Calculated properties

Compound, Symmetry, Case, Theory, Result, measured
LiTlTe, P4/nmm, -, "r2SCAN+rVV10, quasi-harmonic to first order, at constant pressure, with the electrons' part, if any", heat capacity at constant pressure at 300 K by r2SCAN 73.5 J/(mol K), -
Ga3P2Sb, I-4m2, -, PET-OMAD-S (machine-learned potential), lowest optical phonon at the zone centre (negative if imaginary) 63.67 cm⁻¹; mean linear thermal expansion coefficient at 300 K 4.496 10⁻⁶/K; mean Grüneisen parameter at 300 K 0.532; heat capacity at constant pressure at 300 K 136.50 J/(mol K); entropy at 298.15 K 186.72 J/(mol K), -
GaZr2GeTe2, P-4m2, -, "PBEsol, harmonic", ratio of the lowest phonon gap's upper edge to its lower (1 if there is no gap) by PBEsol 1.04; zero-point energy by PBEsol 28.3 meV per atom; vibrational entropy at 298 K by PBEsol 207.6 J/(mol K), -
CaZrN2, R-3m, -, "r2SCAN, quasi-harmonic to first order, at constant pressure, with the electrons' part, if any", heat capacity at constant pressure at 300 K by r2SCAN 80.8 J/(mol K), -
antifluorite potassium sulfide (K2S), -, -, PET-OMAD-S (machine-learned potential), mean linear thermal expansion coefficient at 300 K 31.63 10⁻⁶/K; mean Grüneisen parameter at 300 K 1.541; heat capacity at constant pressure at 300 K 75.60 J/(mol K); entropy at 298.15 K 118.98 J/(mol K), heat capacity 74.68 J/(mol K) (298.15 K)
PtAl, Pnma, -, GGA-PBEsol, lowest optical phonon at the zone centre (negative if imaginary) 70.80 cm⁻¹; mean linear thermal expansion coefficient at 300 K 8.844 10⁻⁶/K; mean Grüneisen parameter at 300 K 1.569; heat capacity at constant pressure at 300 K 46.84 J/(mol K); entropy at 298.15 K 64.02 J/(mol K), -
NiAs-type NiBi, P63/mmc, -, GGA-PBEsol, lowest optical phonon at the zone centre (negative if imaginary) 96.64 cm⁻¹; mean linear thermal expansion coefficient at 300 K 13.55 10⁻⁶/K; mean Grüneisen parameter at 300 K 1.984; heat capacity at constant pressure at 300 K 50.40 J/(mol K); entropy at 298.15 K 82.84 J/(mol K), "standard entropy 88.3 J/(mol K) (hexagonal, 298 K)"
hafnium rhodium silicide (Hf6Rh16Si7), Fm-3m, -, "PBEsol, harmonic", ratio of the lowest phonon gap's upper edge to its lower (1 if there is no gap) by PBEsol 1.18; zero-point energy by PBEsol 34.8 meV per atom; vibrational entropy at 298 K by PBEsol 914 J/(mol K); harmonic heat capacity at 298 K by PBEsol 667 J/(mol K), -
barium lead titanium oxide (Ba2PbTiO6), P1, -, "a learned potential, harmonic, on a structure that the potential relaxed and DFT didn't", ratio of the lowest phonon gap's upper edge to its lower (1 if there is no gap) by a learned potential 1.09; zero-point energy by a learned potential 53.4 meV per atom; vibrational entropy at 298 K by a learned potential 247 J/(mol K), -
body-centered cubic potassium (K), -, pressure: 2 GPa, GGA-PBE, heat capacity at constant pressure at 300 K 25.56 J/(mol K); entropy at 298.15 K 54.46 J/(mol K), "K (Im-3m) at ambient pressure: standard entropy 15.2 cal/(mol K) (298 K, heat capacity integration); K (bcc, Im-3m) at ambient pressure: heat capacity 29.58 J/(mol K) (298 K)"
NaI (sodium iodide), Fm-3m, -, PET-OMAD-S (machine-learned potential), mean linear thermal expansion coefficient at 300 K 44.44 10⁻⁶/K; mean Grüneisen parameter at 300 K 1.692; heat capacity at constant pressure at 300 K 52.32 J/(mol K); entropy at 298.15 K 99.28 J/(mol K), "linear thermal expansion coefficient 45.1 10⁻⁶/K (283 K), Grüneisen parameter 1.59 (298.15 K, thermodynamic), heat capacity 52.1 J/(mol K) (298 K), standard entropy 98 J/(mol K) (298 K)"
Cu3Al2InO6, C2/m, -, GGA-PBEsol, mean electronic relative permittivity 5.552; mean linear thermal expansion coefficient at 300 K 5.590 10⁻⁶/K; mean Grüneisen parameter at 300 K 0.930; heat capacity at constant pressure at 300 K 225.6 J/(mol K); entropy at 298.15 K 231.7 J/(mol K); long-wavelength refractive index (mean over directions) 2.356, -
NaBaIrH6, F-43m, -, "PBEsol, quasi-harmonic to first order, at constant pressure", heat capacity at constant pressure at 300 K by PBEsol 122.4 J/(mol K), -
intermetallic BaInSn3, I4mm, -, "a learned potential, harmonic, at constant volume, on a structure that the potential relaxed and DFT didn't", harmonic heat capacity at 298 K by a learned potential 122.5 J/(mol K), -
intermetallic Be5Pt, F-43m, -, GGA-PBEsol, lowest optical phonon at the zone centre (negative if imaginary) 282.0 cm⁻¹; mean linear thermal expansion coefficient at 300 K 9.698 10⁻⁶/K; mean Grüneisen parameter at 300 K 1.588; heat capacity at constant pressure at 300 K 102.48 J/(mol K); entropy at 298.15 K 83.10 J/(mol K), -
γ-TiCu, P4/nmm, -, "PET-MAD, by thermodynamic integration", melting point by a universal potential 1286 K; heat of fusion by a universal potential 33.2 kJ/mol; change of volume on melting by a universal potential 2.8 %, melting point 1244 K (differential scanning calorimetry)
AlB2-type titanium diboride (TiB2), P6/mmm, -, GGA-PBEsol, mean linear thermal expansion coefficient at 300 K 4.689 10⁻⁶/K; mean Grüneisen parameter at 300 K 1.291; heat capacity at constant pressure at 300 K 43.68 J/(mol K); entropy at 298.15 K 27.165 J/(mol K), "linear thermal expansion coefficient 7.8 10⁻⁶/K, heat capacity 10.57 cal/(mol K) (293 K), standard entropy 6.808 cal/(mol K) (298 K)"
intermetallic RuPd, P4/mmm, -, PET-OMAD-S (machine-learned potential), mean linear thermal expansion coefficient at 300 K 10.13 10⁻⁶/K; mean Grüneisen parameter at 300 K 2.820; heat capacity at constant pressure at 300 K 48.48 J/(mol K); entropy at 298.15 K 65.36 J/(mol K), -
yttrium aluminum silicide (YAl2Si2), P-3m1, -, PET-OMAD-S (machine-learned potential), lowest optical phonon at the zone centre (negative if imaginary) 149.0 cm⁻¹; mean linear thermal expansion coefficient at 300 K 8.535 10⁻⁶/K; mean Grüneisen parameter at 300 K 1.105; heat capacity at constant pressure at 300 K 110.95 J/(mol K); entropy at 298.15 K 130.80 J/(mol K), -
hafnium technetium ruthenium antimonide (HfTcRuSb), P4/nmm, element: Sb, "PBEsol, harmonic, at constant volume", harmonic heat capacity at 298 K by PBEsol 94.4 J/(mol K), -
gadolinium scandium rhenium hydride (GdScReH6), F-43m, element: H, "PET-OMat, harmonic, on a structure that the potential relaxed and DFT didn't", ratio of the lowest phonon gap's upper edge to its lower (1 if there is no gap) by a learned potential 1.38; zero-point energy by a learned potential 121.3 meV per atom; vibrational entropy at 298 K by a learned potential 164.7 J/(mol K); mean frequency of H's vibrations by a learned potential 919 cm⁻¹; mean force constant of H by a learned potential 67 N/m; root-mean-square displacement of H along one axis at 0 K by a learned potential 0.1678 Å, -
TiAgIrAl, F-43m, -, PET-OMAD-S (machine-learned potential), lowest optical phonon at the zone centre (negative if imaginary) 95.75 cm⁻¹; mean linear thermal expansion coefficient at 300 K 11.26 10⁻⁶/K; mean Grüneisen parameter at 300 K 2.302; heat capacity at constant pressure at 300 K 94.96 J/(mol K); entropy at 298.15 K 137.32 J/(mol K), -
ThTe (thorium monotelluride), Pm-3m, -, "PBEsol, harmonic", ratio of the lowest phonon gap's upper edge to its lower (1 if there is no gap) by PBEsol 1; zero-point energy by PBEsol 19.4 meV per atom; vibrational entropy at 298 K by PBEsol 86.2 J/(mol K), -
intermetallic NiRhAl2, P4/mmm, -, PET-OMAD-S (machine-learned potential), lowest optical phonon at the zone centre (negative if imaginary) 152.7 cm⁻¹; mean linear thermal expansion coefficient at 300 K 11.62 10⁻⁶/K; mean Grüneisen parameter at 300 K 2.020; heat capacity at constant pressure at 300 K 91.36 J/(mol K); entropy at 298.15 K 104.52 J/(mol K), -